| crystal | space group | functional | calculated least direct gap [eV] | experiment |
|---|---|---|---|---|
| BiSBr | P3m1 | HSE06 | 2.35 | BiSBr (Pnma): smallest direct gap = 2.03 eV (film, photothermal deflection spectroscopy) |